DFT results

C11H10Cl2N4OZn [Fdd2] by r2SCAN+rVV10 and r2SCAN -> position of the strongest infrared absorption band 3398 cm-1, integrated intensity of the strongest infrared absorption band 1819 km/mol, total infrared intensity 7728 km/mol, maximum polar-mode LO frequency ωLO 3412 cm-1
Pt2 Si3 Ti3 [Cmcm] by r²SCAN -> formation energy from the elements -0.93 eV atom⁻¹
Cl6 Na1 Rb1 U1 [P-31c] by r2SCAN+U -> E_hull 0.0 meV atom⁻¹, mass density 2.99 g/cm³
Au4 W1 [I4/m], +1% uniaxial strain parallel to [100] by EAM (force field) -> energy relative to the unstrained structure 0.254 meV atom⁻¹, uniaxial stress (tension positive) 0.479 GPa
La6Ir3Au [P21/m] by r²SCAN -> atomic volume 29.9 Å³ per atom
S4 Ta1 Te4 W3 [Pm] by rev-vdW-DF2 -> formation energy from the elements -0.53 eV atom⁻¹
La3Te5 [P63/mcm] by r2SCAN+rVV10 -> formation energy from the elements -1.76 eV atom⁻¹
As2 Cs2 O7 Sr1 [C2/c] by r2SCAN shifted to the HSE06 gap -> 589 nm index of refraction with vibration direction nearly normal to (001) 1.67, refractive index at 589 nm in a direction 7° from the a axis 1.70, b-axis refractive index at 589 nm 1.71
zircon erbium orthovanadate by r²SCAN -> electron Fröhlich parameter αe 2.71, polaron binding energy E_pol (electron) 173 meV, polaronic electron mass 2.1 m_e, Fröhlich α (holes) 5.60, averaged LO-phonon energy ELO 62 meV
Pnma SrHfO3(001) on Pm-3m SrTiO3(110), fit 2 by r2SCAN+rVV10 -> W_sep 3.25 J/m^2, shortest nearest-neighbor distance across the interface 1.94 Å, interface dipole barrier 0.319 eV
C1 Co2 Mg1 Ni1 [P4/mmm] by r²SCAN -> density of states at the Fermi level 0.17 per eV per atom
B1 Co1 Re1 [Pnma] by r²SCAN -> elastic constant C44 218 GPa, elastic constant C55 195 GPa, elastic constant C66 236 GPa
NaZn(CO3)(OH) [Pc] by r2SCAN shifted to the HSE06 gap -> refractive index along a* (λ = 589 nm) 1.54, b-axis refractive index at 589 nm 1.64, refractive index along the c axis at 589 nm 1.65
RhAu2Zn5 [Fmmm] by r²SCAN -> density of states within about 0.4 eV of the Fermi energy 0.267 states/eV per atom
Rh1 Sb2 Y1 [P4/nmm] by r²SCAN -> calculated band gap 0.00 eV
zinc-blende Si0.5Ge0.5 [F-43m], Si-site As (As_Si), ordered mixed crystal by HSE06 (remark: shallow levels aren't counted) -> only stable charge state 1 e
copper(II) metaphosphate [C2/c] by r²SCAN -> K0 34 GPa
(11-20)-oriented Au4 In1 Mg1 Sc2 surface [R-3m], 11.7 Å thick film by AM05 -> density of states within about 0.2 eV of the Fermi energy 0.540 states/eV per atom
4H-cadmium(II) bromide by HSE06 -> calculated smallest direct gap 4.06 eV, calculated energy gap including spin-orbit interaction 3.89 eV, calculated min. direct gap (incl. SOC) 3.89 eV [observed: CdBr2 (R-3m): band gap 4.47 eV, optical gap 4.96 eV (lowest exciton absorption band)]
Al2 Mg1 Se4 [R-3m], holes by HSE06 + spin-orbit coupling -> Seebeck coefficient S at T = 600 K and doping concentration 1e+18 cm⁻³ 594 μV/K, Seebeck coefficient S at T = 600 K and doping concentration 1e+19 cm⁻³ 397 μV/K, Seebeck coefficient S at T = 600 K and doping concentration 1e+20 cm⁻³ 212 μV/K, Seebeck coefficient S at T = 600 K and doping concentration 1e+21 cm⁻³ 106 μV/K
Mg8 Pd1 Rh2 [C2/m] by r²SCAN -> real dielectric function ε1(633 nm) -5.4, imaginary dielectric function ε2(633 nm) 13
O7 Sc2 V2 [C2/m] by PBEsol -> formation energy from the elements -2.98 eV atom⁻¹
Ir1 Ni12 Zn3 [P4/mmm] by r²SCAN -> net magnetization 0.42 μ_B/atom
orthorhombic SrZrO3 (010) on top of GaAs (100), coincidence cell 2 by r2SCAN+rVV10 with HSE06 band edges -> VBO (SrZrO3 relative to GaAs) -2.81 eV, CBO (SrZrO3 relative to GaAs) 1.18 eV